HSE06 gives CuNa$_{2}$Br$_{4}$ (Cmmm, No. 65) a largest spin moment on one atom of 0.610 μB. MS0 gives MoRbBr$_{6}$ (R$\bar{3}$m, No. 166) a largest spin moment on one atom of 0.927 μB. SCAN+rVV10 gives FeLaO$_{3}$ (R$\bar{3}$c, No. 167) (moments aligned ↑↑↓↓) a largest spin moment on one atom of 3.992 μB. In experiments on FeLaO3 (Pnma), the ordered moment is 4.6 μB (for Fe). HSE06 gives WCrPb$_{2}$O$_{6}$ (Fm$\bar{3}$m, No. 225) (+1.6% axial strain along [110] at fixed cross-section) a largest spin moment on one atom of 2.675 μB. r2SCAN gives a neutral phosphorus vacancy defect (Vac$_\text{P}$) (site 4 of 5) in Al$_{5}$Ga$_{3}$P$_{5}$As$_{3}$ (Cm, No. 8) (periodic cell with 32 atoms) a largest spin moment on one atom of 0.112 μB. HSE06 gives V$_{2}$NbHfN$_{4}$ (P4/mmm, No. 123) a largest spin moment on one atom of 1.939 μB. HISS predicts that the UKF$_{6}$ (11$\bar{2}$0) surface (R$\bar{3}$, No. 148) (3.8 Å thick film) has a largest spin moment on one atom of 0.858 μB. HSE06 gives VGaMn$_{3}$Se$_{8}$ (R3m, No. 160) (-1% isotropic strain within the (0001) plane) (remark: doubtful) a largest spin moment on one atom of 3.449 μB. WC gives MnMg$_{3}$N$_{3}$ (P3, No. 143) a largest spin moment on one atom of 1.727 μB. LDA gives CoSb$_{2}$O$_{6}$ (P$\bar{3}$1m, No. 162) a largest spin moment on one atom of 2.526 μB. In the lab, CoSb2O6 (P42/mnm) shows an ordered moment of 3.3 μB (for Co, give or take 0.2, extrapolated to 0 K, by neutron diffraction). rev-vdW-DF2 gives NiC2N2SeS (Cm) (spins up-up-down) a largest spin moment on one atom of 1.206 μB. HLE16 predicts that MnGeF$_{4}$ (C2/c, No. 15) has a largest spin moment on one atom of 4.726 μB. PBEsol gives the CrCa$_{3}$N$_{3}$ (001) surface (Cmcm, No. 63) (5.0 Å thick film) a largest spin moment on one atom of 0.234 μB. r2SCAN gives the (100) surface of LaFe2AlO6 (Imm2) (8.4 Å film) a largest spin moment on one atom of 3.991 μB. GAM predicts that MnBa$_{2}$P$_{2}$O$_{8}$ (C2/m, No. 12) (+0.8% isotropic strain within the (001) plane) has a largest spin moment on one atom of 4.544 μB. HSE06 gives perovskite VScO$_{3}$ (-0.5% uniaxial strain parallel to [010]) a largest spin moment on one atom of 1.613 μB. OFR2 predicts that WNi7 (Fm-3m) (remark: doubtful) has a largest spin moment on one atom of 0.745 μB. r2SCAN predicts that L12-ordered NiPt$_{3}$ has a largest spin moment on one atom of 1.032 μB. HSE06 predicts that TiCsI$_{3}$ (P6$_{3}$/mmc, No. 194) (+1% isotropic strain within the (10$\bar{1}$0) plane) has a largest spin moment on one atom of 1.544 μB. rev-vdW-DF2+U gives C10H22MnN4O16P4 (P-1) (at 7.5 GPa) a largest spin moment on one atom of 4.645 μB. HSEsol predicts that the (010) surface of Ag2Cu2TeO6 (C2/m) (4.4 Å film) (remark: not the ground state) has a largest spin moment on one atom of 0.654 μB. TM gives Cd2HgMnS4 (R3m) (remark: not the ground state) a largest spin moment on one atom of 4.322 μB. HSE06 gives SnFeNa$_{2}$S$_{4}$ (Fmm2, No. 42) a largest spin moment on one atom of 3.465 μB. HSE06 gives the NiInO$_{3}$ (100) surface (Pnma, No. 62) (10.6 Å thick film) a largest spin moment on one atom of 1.014 μB.